Computed values

## ThCr2Si2-type LaPd₂As₂
r²SCANh results
Debye temperature θD: 283 K
observed: Debye temperature 261 K (calorimetric, low-temperature specific heat)

## half-Heusler LuPtBi [F-43m]
PBE0 results
Debye temperature θD: 225 K
observed: Debye temperature 190 K (cubic half-Heusler, calorimetric, specific heat)